First-principles data

Crystal  Space group  Case  Method  Remark  Result  experimental value
LaRh2AsP  #129  -  DFT-r2SCAN  -  resistivity–mean free path product along the worst axis 35.5 ×10⁻¹⁶ Ω m²; transport spin polarization Pt 16 %  -
Fe0.25Zn0.75V2O4  #88  random solid solution  DFT-HSE06  -  calculated band-gap energy 2.21 eV  -
Ca3FeRhO6  #167  -  GW (G₀W₀@r²SCAN)  -  calculated Eg^dir 2.70 eV; calculated electronic band gap Eg with SOC included 2.67 eV; quasiparticle weight at the valence band maximum 0.73; Z factor at the conduction band edge 0.65  -
Hf2GaAl  #225  -  DFT-PBEsol  -  lowest optical-branch frequency at the BZ center (negative for an imaginary mode) 107.2 cm^-1  -
Sc6Ni5Ag  Cmmm  -  DFT-r2SCAN  -  plasma frequency 5.60 eV; r.m.s. Fermi speed 5.41 ×10⁵ m/s; bulk resistivity × electron mean free path 8.74 ×10⁻¹⁶ Ω m²; smallest intraband plasma frequency 5.54 eV; maximum Drude plasma frequency 5.67 eV; ρλ along the most favorable axis 8.56 ×10⁻¹⁶ Ω m²  -
BaCoPuSe3  #63  -  r²SCAN+rVV10  -  net magnetic moment μ 0.50 Bohr magnetons per atom  -
NbGa  #63  -  DFT-r2SCAN  -  elastic stiffness constant C44 52.9 GPa; elastic stiffness constant C55 163 GPa; elastic stiffness constant C66 61.5 GPa  -
Sm(NH2SO3)3·2H2O(01-1) surface  #2  outermost layer O (out of HO), subsurface H, H (out of HO) and O, from the bulk band edges  r²SCAN+rVV10  4f levels left out  surface electron affinity χ 1.86 eV  -
hexagonal-diamond Ge  P63/mmc  -  DFT-HSE06  -  ion-clamped dielectric constant 14.6; n 3.82; optical birefringence 0.109; normal-incidence reflectivity from ε∞ 0.342; electronic polarizability 4.46 Å³ per formula unit  Ge (diamond, Fd-3m): electronic permittivity 16 (298 K), refractive index 4 (298 K)
TiRh2Pt5  #55  -  DFT-r2SCAN  -  DOS at the Fermi level 0.90 per eV per atom  -
K3NaCr2Br9  #164  -  r²SCAN+U+rVV10  -  n-type DOS effective mass 0.59 m₀; effective density of states in the conduction band at room temperature 1.1e+19 cm⁻³; separation between the lowest conduction band and the next one of the same spin 0.19 eV; energy separation to the opposite-spin conduction band minimum 2.34 eV; hole effective mass 2.1 m₀; valence-band density-of-states effective mass 3.7 m₀  -
Pb3CdSeTe3  Cm  +3% biaxial strain in the (001) plane  DFT-r2SCAN  -  a-axis lattice constant 15.25 Å; lattice constant b 4.575 Å; c-axis lattice parameter 7.635 Å; volumetric mass density 7.579 g cm⁻³; mean NN distance 2.996 Å; shortest Cd–neighbor distance in the first coordination shell 2.789 Å  -
zinc-blende AlN  -  biaxial ε∥ = +1.5%, (001) plane  DFT-PBEsol  -  calculated lowest direct band-gap energy E_dir 3.878 eV  AlN (F-43m): smallest direct gap 5.93 eV (film, spectroscopic ellipsometry)
Al2Sn2S5  Pna21  -  DFT-r2SCAN  signs depend on the cell's orientation  electro-optic tensor element r33 -11.9 pm/V; electro-optic tensor element r23 -4.17 pm/V; electro-optic tensor element r42 -1.13 pm/V; electro-optic tensor element r51 -0.75 pm/V; electro-optic tensor element r13 0.52 pm/V  -
V2Rh5Ge  Cmmm  -  DFT-r2SCAN  the magnetic order is undecided  net magnetic moment μ 0.00 Bohr magnetons per atom  -
ScZrSi(100) surface  #129  film thickness 12.0 Å  SOGGA  -  work function 3.36 eV  -